Measured properties

## TmAu2 (I4/mmm, Z = 2, diffraction)
Experimental results
cell volume V: 118.1 Å³

## CeAu4Zn2 (I4/mmm, 14 atoms per cell, single crystal, single-crystal X-ray diffraction)
Experimental results
cell volume V: 260 Å³

## SnSb (NaCl type, Fm-3m, Z = 4)
Experimental results
cell volume V: 230.3 Å³

## Y6Fe23 (Fm-3m, 116 atoms per cell, diffraction)
Experimental results
cell volume V: 1780 Å³